Calculated properties

* C9H7NO4Zn in C2/c, No. 15: r2SCAN+rVV10 V/N 9 Å3/atom; vs measured: volume = 9.34 Å³/atom (293 K, diffraction)